DFT results

Calculations on trigonal BaIrRhO$_6$ [P312] (under 2 GPa) with DFT-PBEsol yield an atomic volume of 14.3 Å^3/atom.
With DFT-r2SCAN, we obtain for a C15 YFe$_2$(1 1 1) slab [Fd$\bar{3}$m] (top layer half a plane of Fe, then Y) a γ$_{surf}$ of 1.48 J/m^2.
Calculations on 1L-CaFI/1L-Mo$_{0.25}$W$_{0.75}$Se$_2$ with r2SCAN+rVV10 with HSE06 band edges yield a ΔE$_c$ (CaFI relative to Mo$_{0.25}$W$_{0.75}$Se$_2$) of 1.80 eV.
Calculations on orthorhombic Sc$_3$RhIn$_2$AlGe$_2$ [Amm2] with DFT-r2SCAN yield a reflectivity for light of wavelength 450 nm of 51 %, a reflectivity for light of wavelength 550 nm of 48 %, a reflectivity for light of wavelength 633 nm of 48 % and a reflectivity for light of wavelength 650 nm of 47 %.
Calculations on monoclinic Rh$_4$Ge$_3$P [Pm] with DFT-r2SCAN yield a stiffness matrix element C$_{46}$ of 1.5 GPa.
With DFT-r2SCAN, we obtain for tetragonal Ba$_3$Sc$_2$O$_5$S [P4/mmm] a barium phonon band centre of 100 cm⁻¹, a scandium phonon band centre of 301 cm⁻¹, an oxygen phonon band centre of 358 cm⁻¹ and a sulfur phonon band centre of 151 cm⁻¹.
With DFT-r2SCAN, we obtain for orthorhombic Ti$_4$Mo$_3$Pt [Pmmm] a spectral extent of optical hyperbolicity of 0.00 eV and an average imaginary part of the interband relative permittivity (800–2500 nm) of 45.
Calculations on monoclinic YAgAu$_6$ [C2/m] with DFT-r2SCAN yield an Y-4d N(E$_F$) per eV per Y atom of 0.66, an Ag-4d N(E$_F$) per eV per Ag atom of 0.044 and an Au-5d N(E$_F$) per eV per Au atom of 0.083.
Calculations on CoCr$_2$O$_4$(111)/Be$_2$C(111) with r2SCAN+rVV10 yield an interface separation energy of 1.23 J/m^2, a shortest nearest-neighbor distance across the interface of 1.53 Å and an interfacial dipole shift of 1.05 eV.
With DFT-r2SCAN, we obtain for rhombohedral Cr$_2$S$_3$ a B$_0$ of 74 GPa.
Calculations on monoclinic MnPo$_2$O$_6$ [P2$_1$/c] with r2SCAN+U yield a magnetisation μ$_{0M}$ of 0.28 T.
Calculations on a delafossite CuScO$_2$(01$\bar{1}$2) slab [R$\bar{3}$m] with r2SCAN+U yield a surface ionisation energy of 5.20 eV.
Calculations on triclinic Gd$_3$CuO$_6$ [P$\bar{1}$] with r2SCANh yield a maximum magnetic moment on an individual atom of 6.88 Bohr magnetons, a magnetisation μ$_{0M}$ of 0.00 T and an energy gain of the FM state over the most stable alternative spin configuration of -3 meV per magnetic atom.
With DFT-r2SCAN, we obtain for Rb [I41/amd] a N(E$_F$) of 0.88 per eV per atom.
Calculations on CdP4 [P21/c] (on the r2SCAN structure) with DD-r2SCANH with spin-orbit coupling yield a theoretical lowest direct bandgap of 1.20 eV. When it is measured, the band gap is 0.91 eV.
With DFT-r2SCAN, we obtain for L11 PtCu [R$\bar{3}$m] a V$_{zz}$ at the Cu nucleus of -2.46 ×10²¹ V/m², an asymmetry parameter of the electric field gradient at Cu of 0.00, a magnitude of the Cu quadrupole coupling constant of 13.1 MHz and a highest zero-field quadrupole resonance frequency of the Cu nuclei of 6.55 MHz.
With DFT-r2SCAN, we obtain for a cubic ZnRh$_2$O$_4$(1 1 1) slab [Fd$\bar{3}$m] (remark: may be polar) a γ$_{surf}$ of 1.82 J/m^2.
With DFT-r2SCAN, we obtain for Cs2NaRuF6 [Fm-3m] a net magnetization of 0.00 μ_B/atom.
With r2SCAN+U, we obtain for rhombohedral Ra$_2$La$_2$NiW$_2$O$_{12}$ [R$\bar{3}$m] a N$_V$ (300 K) of 2.8e+20 cm⁻³, a VB1–VB2 splitting in the spin channel of the VBM of 0.00 eV and an energy distance to the opposite-spin VBM of 0.41 eV.
Calculations on rhombohedral NiTiF$_6$ [R$\bar{3}$] with r2SCAN+U yield a net magnetization of 0.00 μ_B/atom.
With r2SCAN+rVV10 with HSE06 band edges, we obtain for YPtSb(110) with a CuAlSe$_2$(110) overlayer a ΔE$_v$ (CuAlSe$_2$ relative to YPtSb) of -1.55 eV and a ΔE$_c$ (CuAlSe$_2$ relative to YPtSb) of 0.122 eV.
With r2SCAN+rVV10 with HSE06 band edges, we obtain for substitutional vanadium on the Zr site in hexagonal ZrS$_2$ [P6$_3$mc] a transition level ε(+1/0) measured from the VBM of 0.38 eV, a transition level ε(+1/0) measured down from the CBM of 1.41 eV, a transition level ε(0/-1) measured from the VBM of 0.83 eV and a transition level ε(0/-1) measured down from the CBM of 0.96 eV.
With DFT-r2SCAN, we obtain for tetragonal La$_2$Cu$_4$GaSn$_3$ [P$\bar{4}$m2] an interband imaginary permittivity ε″ at 0.5 eV of 51, an interband imaginary permittivity ε″ at 0.75 eV of 28, an interband imaginary permittivity ε″ at 1 eV of 18, an interband imaginary permittivity ε″ at 1.25 eV of 15, an interband imaginary permittivity ε″ at 1.5 eV of 18 and an interband imaginary permittivity ε″ at 2 eV of 17.
Calculations on orthorhombic Rb$_2$LiGeBr$_5$ [Cmc2$_1$] with r2SCAN+rVV10 yield an E$_{hull}$ of 26 meV/atom, a cohesive energy per atom of 3.11 eV per atom and a ρ of 3.81 g/cm³.
With DFT-r2SCAN, we obtain for Nb2Fe3Co9P7 [P-6] a ρ of 7.76 g/cm³, a signed distance to the hull of all other phases (positive above) of -31 meV/atom, a cohesive energy per atom of 5.04 eV per atom and a density of states at the Fermi energy of 0.38 per eV per atom.
With DFT-r2SCAN, we obtain for MgCo5Zn7 [Imm2] a Co-3d N(E$_F$) per eV per Co atom of 0.36 and a Zn-3d N(E$_F$) per eV per Zn atom of 0.006.
With DFT-r2SCAN, we obtain for monoclinic Ag$_2$NbO$_2$(PO$_4$) [C2/m] a theoretical band gap of 2.78 eV.
Calculations on interstitial H in PtN2 [Pa-3] with r2SCAN with HSE06 band edges yield a ZPL energy for hole capture by the 0 charge state of 1.29 eV, a relaxation energy for hole capture in charge state 0 of 0.31 eV, an E$_{em}$ (radiative h⁺ capture, initial charge 0) of 0.97 eV and a 300 K emission peak width (FWHM) for capture of a VBM hole by the 0 charge state of 0.38 eV.
With DFT-r2SCAN, we obtain for kalsilite (KAlSiO4) [P63] a shear modulus of 32 GPa and an elastic modulus of 82 GPa.
Calculations on SrSiO3 [Pm-3m] (at 300 K) with DFT-r2SCAN yield a third-order force as a percentage of the second-order force for classical thermal displacements of 11, a percentage of the inverse lifetime of heat-carrying phonons due to four-phonon collisions of 5 and an off-diagonal contribution to lattice thermal conductivity in percent of 3.
Calculations on TaGaO$_x$ glass (Ta:Ga = 58:42) with r2SCAN+rVV10 (remark: a learned potential made the glass) yield a mass density of 6.711 g/cm³, a Young's modulus E of 94.414 GPa, an average cation coordination number of 5.182, an average bond distance of 1.937 Å and a formation energy per atom of -2.647 eV per atom.
Calculations on NbPd2 [Immm] with r2SCAN+rVV10 yield a theoretical band gap of 0.00 eV.